We ran HSE06 on hexagonal Zr3C2Si (P63/mmc) and found that its calculated band gap is 0.00 eV. When monoclinic Ti4Cr2Ge3C3 (C2/c) is calculated with r2SCAN, the calculated band gap is 0.00 eV. When orthorhombic VNiSi (Pnma) is calculated with r2SCAN, the calculated band gap is 0.00 eV. Measurements on unstrained NbAl3 (phase not stated) find a band gap of 0 eV (metallic, no gap). We ran HSE06 on D022 NbAl3 (I4/mmm) (uniaxial strain ε = -0.5% along [100]) and found that its calculated band gap is 0.00 eV. We ran r2SCAN on Sr3Pt2Ge2 (Immm) and found that its calculated band gap is 0.00 eV. We ran HSE06 on CsPbInCl6 (P312) and found that its calculated band gap is 4.59 eV. Experiment gives RuP2 (Pnnm) an optical gap of 0.8 eV (300 K, direct). We ran G₀W₀@r²SCAN, plus r²SCAN's shift by spin-orbit coupling on marcasite RuP2 (based on the r2SCAN crystal structure) and found that its calculated band gap is 0.96 eV. We ran HSE12 on the (110) tetragonal MoNiAu2 surface (P4mm) (thickness t = 7.8 Å) and found that its calculated band gap is 0.00 eV. We ran HSE06 on cubic Cs2Ca2Be3F12 (P213) and found that its calculated band gap is 9.43 eV. When monoclinic CrAmOS2 (C2/m) is calculated with r2SCAN, the calculated band gap is 0.15 eV. As measured, unstrained MoO3 (orthorhombic alpha-MoO3, Pnma) has a band gap of 3.2 eV. When β′-MoO3 (P21/c) (+2.25% shear, axes [010] and [001]) is calculated with PBE0+SOC, the calculated band gap is 3.58 eV. We ran HSE06 on cubic NaMgRhH6 (F-43m) and found that its calculated band gap is 4.01 eV. When tetragonal AgSc3As2Te2 (P-4m2) (in the AgIn3As2Te2 lattice) is calculated with HSE06, the calculated band gap is 1.27 eV. When the (11-20) hexagonal CsRbLa2O4 surface (P-6m2) (thickness t = 3.7 Å) is calculated with HSEsol, the calculated band gap is 3.08 eV. When MgZr2Mo (P4/mmm) is calculated with r2SCAN, the calculated band gap is 0.00 eV. We ran HSE06 on tetragonal YSnOSe2 (P4/nmm) and found that its calculated band gap is 0.00 eV. We ran HSE06 on cubic La3Cu3Sb4 (I-43d) (+0.75% isotropic strain within the (110) plane) and found that its calculated band gap is 0.51 eV. We ran HSE06 on La2Ta2O7F2 (C2/m) and found that its calculated band gap is 4.65 eV. We ran r2SCAN on trigonal Cs3AgCr2O8 (P-3m1) and found that its calculated band gap is 2.89 eV. We ran r2SCAN on LuYO3 (P63/mmc) and found that its calculated band gap is 3.66 eV. We ran PBEsol on elpasolite Cs2NaYBr6 and found that its calculated band gap is 4.17 eV. When BiSbTe3 (P21/m) is calculated with HSE06, the calculated band gap is 0.66 eV. When the (11-20) rhombohedral In4P3As surface (R3m) (thickness t = 4.2 Å) is calculated with HSE06, the calculated band gap is 2.40 eV. We ran r²SCAN+U on Ca2ScWO6 (C2/m) and found that its calculated band gap is 1.32 eV.